Simulation summary

## beta-ZrBaF6, Zr_i
r2SCAN with HSE06 band edges results
remark: further charges may be stable
unpaired electrons (charge +4): 0.00
unpaired electrons (charge +3): 1
unpaired electrons (charge +2): 0.00
unpaired electrons (charge +1): 1
unpaired electrons (charge 0): 0.00

## Rh2Sc3 (space group P4/mmm, no. 123)
r2SCAN results
width of hyperbolic range: 0.00 eV
mean interband ε2 from 800 to 2500 nm: 39

## CsRb3Ag2Bi2 (space group Pm)
r2SCAN+rVV10 results
energy above hull: 4 meV/atom
cohesive energy: 2.23 eV/atom
density: 5.37 g/cm³
formation energy with spin-orbit coupling: -0.383 eV/atom

## zinc-blende SiGe (space group F-43m), vacancy of Si next to interstitial H, an ordered alloy
HSE06 results
transition level above valence band (+1/0): 0.10 eV
transition level below conduction band (+1/0): 1.00 eV
transition level above valence band (0/-1): 0.44 eV
transition level below conduction band (0/-1): 0.65 eV
transition level above valence band (-1/-2): 0.84 eV
transition level below conduction band (-1/-2): 0.25 eV

## hexagonal WO3 (space group P6/mmm, no. 191)
CAM-B3LYP results
calculated widest gap near the Fermi level: 4.667 eV
calculated gap between filled and empty levels: 4.667 eV
experiment: WO3 (hexagonal, P6/mmm): band gap = 2.74 eV (nanostructure, UV-vis diffuse reflectance)

## V2Ta4C3 (space group P3m1, no. 156), Mn_Ta (site 3 of 4), 1/16 substitution
r2SCAN+rVV10 results
remark: doubtful
net spin moment of the cell: 2.408 μB

## Sr2OTe (space group Cmcm, no. 63), (100) facet, t_film = 10.6 Å
r2SCAN results
surface energy: 0.72 J/m²

## Ti4Ca4O11 (space group P1, no. 1)
r2SCAN+U results
bulk over shear modulus: 1.90
longitudinal sound speed: 8.27 km/s
transverse sound speed: 4.60 km/s
mean sound speed: 5.12 km/s
Debye temperature: 667 K
minimum lattice thermal conductivity: 1.9 W/(m K)

## AuCoLa2N (space group P4/mmm, no. 123)
r2SCAN results
absorption of a small sphere in water (400 to 700 nm): 26 μm²/μm³
absorption of a small sphere in water (700 to 1350 nm): 6.7 μm²/μm³

## KMgFeP2O8 (space group P2_1/c, no. 14)
r2SCAN+U shifted to the HSE06 gap results
refractive index at long wavelengths: 1.66
electronic permittivity: 2.75
refractive index at 589 nm: 1.69
birefringence at long wavelengths: 0.043
birefringence at 589 nm: 0.054
Abbe number: 29

## Rb4AuI2Br (space group P2/m)
r2SCAN+SOC results
r2SCAN gap with the coupling: 3.58 eV

## TiFe (space group Pm-3m)
r2SCAN results
density: 6.79 g/cm³
cohesive energy: 4.90 eV/atom
states at Fermi level: 0.187 per eV per atom
experiment: density = 6.5 g/cm³ (298 K, as-cast)

## C7H5KO5S (space group P-1, no. 2)
r2SCAN+rVV10 results
remark: without LO-TO splitting
highest zone-center phonon frequency: 3211 cm⁻¹

## Pr3Co3Ga (space group Cmcm)
r2SCAN results
bulk modulus: 67 GPa

## HAsTeO5 (space group P21/c)
r2SCAN+rVV10 shifted to the HSE06 gap results
onset of direct absorption at 1 per μm: 4.96 eV
calculated onset above band gap: 0.33 eV
onset of direct absorption at 10 per μm: 5.23 eV
direct absorption at 589 nm: 0.00 per μm
efficiency of an ideal solar cell 0.5 μm thick by direct absorption: 0.0 %

## MoCoP (space group P-62m)
r2SCAN results
net magnetic moment: 0.07 μB per atom